We ran MACE-MPA-0 (machine-learned potential) on Ag3UO4 (I4/mmm) and found that its lowest optical-branch frequency at the BZ center (negative for an imaginary mode) is -47.53 cm-1. When W(110) in contact with LaScO3(001) is calculated with r2SCAN+rVV10 with HSE06 band edges, the barrier height ΦBn is 1.77 eV. When a neutral vacant Se site (VSe) in Hg5 S1 Se4 (#160) (lattice site 3a (0 0 0.15), μ_Se at the Se-rich limit) is calculated with r2SCAN+rVV10 (remark: ends as Hg on Se's site beside a vacancy of Hg), the formation energy is 1.36 eV. We ran DFT-r2SCAN on AgAuTe2 (P4/mmm) and found that its n(Ag 4d) per atom summed over filled states is 9.8, its occupied Ag 4d band centre relative to EF is -4.56 eV, its n(Au 5d) per atom summed over filled states is 9.6, its occupied Au 5d band centre relative to EF is -4.41 eV, its n(Te 5s) per atom summed over filled states is 1.9 and its occupied Te 5s band centre relative to EF is -11.52 eV. We ran DFT-r2SCAN on Hf1 K4 O4 (#2) and found that its mean atomic volume is 20.2 Å^3/atom. We ran r2SCAN+rVV10 on Co1 Fe2 Ge1 (#123) ((100) plane strained biaxially by -1%) and found that its net magnetic moment μ is 1.80 μB per atom. Experiment gives unstrained Co1 Fe2 Ge1 (F-43m) a saturation moment per atom of 1.25 μB (polycrystal, 5 K, SQUID magnetometry at 5 T). We ran DFT-PBEsol on As1 Cd1 Ge1 Sb1 (#9) ((100) plane strained biaxially by +1%) (remark: without LO-TO splitting) and found that its highest optical phonon frequency at Γ is 244 cm-1. We ran r2SCAN with HSE06 band edges on Dy replacing In in CuPt-ordered InGaP2 (growth conditions giving the lowest defect formation energy) and found that its ΔEf(q = 0) with the Fermi energy at the VBM is 2.03 eV and its ΔEf(q = -1) with the Fermi energy at the VBM is 4.34 eV. When Ta on Mg's site in MgZn7Se8 (F-43m) is calculated with r2SCAN with HSE06 band edges (remark: further charges may be stable), the zero-phonon energy for electron capture at a centre of charge +2 is 1.48 eV, the relaxation energy E_rel (electron capture, initial charge +2) is 0.25 eV, the average phonon energy ⟨ħω⟩ for electron trapping at a defect of charge +2 is 25 meV, the HR factor S, lower limit (e⁻ capture, charge state +2) is 10.0, the classical barrier for nonradiative electron capture in the +2 charge state is 1.50 eV and the PL band maximum ħω_max for radiative capture of a CBM electron in charge state +2 is 1.23 eV. We ran r2SCAN+rVV10 on Sn6SbTe3S2 (C2/m) and found that its density is 6.25 g/cm^3. When Au2 Ga4 Sr1 Y1 (#38) is calculated with DFT-r2SCAN, the shear modulus is 48.0 GPa, the Young's modulus is 121 GPa, the lateral contraction ratio ν is 0.26, the density is 8.80 g/cm^3, the inverse volume compressibility is 82.2 GPa and the universal anisotropy index A^U is 0.29. We ran r2SCAN with HSE06 band edges on substitutional Si on the Sb site (SiSb) in O6 Sb1 Sc1 Ti1 (#163) and found that its zero-phonon energy for electron capture at a centre of charge 0 is 3.26 eV, its relaxation energy E_rel (electron capture, initial charge 0) is 1.24 eV, its average phonon energy ⟨ħω⟩ for electron trapping at a defect of charge 0 is 59 meV, its HR factor S, lower limit (e⁻ capture, charge state 0) is 20.9, its classical barrier for nonradiative electron capture in the 0 charge state is 0.82 eV and its PL band maximum ħω_max for radiative capture of a CBM electron in charge state 0 is 2.02 eV. We ran DFT-r2SCAN on TiCo4Ge6 (I-42m) and found that its average interband dielectric loss factor ε″ over the 800–2500 nm band is 21. We ran HSE06 + spin-orbit coupling on p-type conduction in F1 O3 Se1 Y1 (#14) and found that its maximum power factor per unit relaxation time (PF/τ) at room temperature is 15 ×10¹⁰ W/(m K² s), its maximum power factor per unit relaxation time (PF/τ) at 600 K is 21 ×10¹⁰ W/(m K² s) and its maximum power factor per unit relaxation time (PF/τ) at 900 K is 21 ×10¹⁰ W/(m K² s). We ran DFT-HSE06 on chalcopyrite CuGaTe2 (#122) and found that its lowest optical-branch frequency at the BZ center (negative for an imaginary mode) is 57.57 cm-1. We ran DFT-r2SCAN on Ti2Ni4Ga3 (C2/m) and found that its bare plasma frequency ωpl is 2.57 eV, its vF,rms is 2.38 ×10⁵ m/s, its product of resistivity and mean free path is 19.7 ×10⁻¹⁶ Ω m², its ωp,min is 2.49 eV, its maximum plasma energy ħω_p is 2.64 eV and its ρ × λ (best axis) is 18.1 ×10⁻¹⁶ Ω m². We ran r2SCAN+rVV10 shifted to the HSE06 gap on K3 S6 Sb2 Sc1 (#12) and found that its RI (long-wavelength limit) is 2.76, its ε_inf is 7.63, its refractive index at 589 nm is 3.23, its long-wavelength Δn is 0.409, its double refraction for 589 nm light is 0.758 and its threshold energy for direct absorption of 1 per micrometer is 2.57 eV. When Co1 F6 Zr1 (#166) is calculated with r2SCAN+U, the energy offset ΔE to the next same-spin valence band is 0.00 eV. When Sr (P63/mmc) is calculated with DFT-r2SCAN, the net magnetic moment μ is 0.12 μB per atom. We ran r2SCAN+rVV10 on the LiBr(110) [Fm-3m]/CuGaSe2(110) [I-42d] interface and found that its work per unit area to separate the interface into two free surfaces is 0.599 J/m2, its shortest interatomic distance across the interface is 2.54 Å and its interface dipole is -0.764 eV. We ran DFT-HSE06 on Mg6In2N (P4/mmm) and found that its lowest optical-branch frequency at the BZ center (negative for an imaginary mode) is 83.34 cm-1. When Ag1 Cl1 Rb2 (#63) is calculated with GAM, the mean atomic volume is 41.2 Å^3/atom. When Pb1 S1 (#62) is calculated with r2SCAN+rVV10, the exfoliation energy (E_exf) is 29.6 meV/Å², the E_exfoliation is 132 meV/atom and the ionisation energy I of the free-standing layer is 4.61 eV. When MgMnGe (Pnma) is calculated with DFT-r2SCAN, the maximum atomic magnetic moment μ_max is 4.08 Bohr magnetons, the saturation magnetization is 0.00 T and the energy change from FM to the most stable non-FM ordering is -194.6 meV per magnetic atom. In experiments on MgMnGe (P4/nmm), the ordered moment is 3.3 μB (powder, for Mn, 2 K, neutron diffraction). We ran PBEsol + spin-orbit coupling on As1 Nb3 Te3 (#176) and found that its electron-phonon resistivity at 300 K is 95.0 micro-ohm cm. When the Mg1 S1 Se1 Zn1(11-20) surface (#160) (6.0 Å slab) is calculated with DFT-PBEsol, the surface formation energy is 0.55 J/m2. We ran Meep, on r2SCAN with the gap of HSE06 on Bi3 In1 O16 Ta4 (#3) and found that its metalens zone efficiency at 365 nm is 80.2 %. When Ag6 Ca3 Ga5 (#59) is calculated with DFT-r2SCAN, the average Bader charge of Ca is 1.40 e, the average Bader charge of Ag is -0.56 e and the average Bader charge of Ga is -0.17 e. We ran DFT-r2SCAN on As3 C3 Cr2 V4 (#15) and found that its minimum V–C interatomic distance is 2.05 Å, its minimum Cr–C interatomic distance is 2.07 Å and its minimum Cr–As interatomic distance is 2.49 Å. When Ba1 Fe2 P4 (#139) is calculated with DFT-r2SCAN, the Ba 5d contribution to N(EF) in states per eV per Ba atom is 0.31, the Fe 3d contribution to N(EF) in states per eV per Fe atom is 1.39 and the P 3p contribution to N(EF) in states per eV per P atom is 0.22. We ran DFT-r2SCAN on Cl6 Sn1 Zr1 (#148) ([0001] axis strained uniaxially by +0.8%) and found that its lowest optical-branch frequency at the BZ center (negative for an imaginary mode) is 34.58 cm-1. We ran DFT-r2SCAN on Al2Ge2TeSe (P2/m) (on the lattice of Al2Si2TeSe) and found that its computed Eg is 1.12 eV.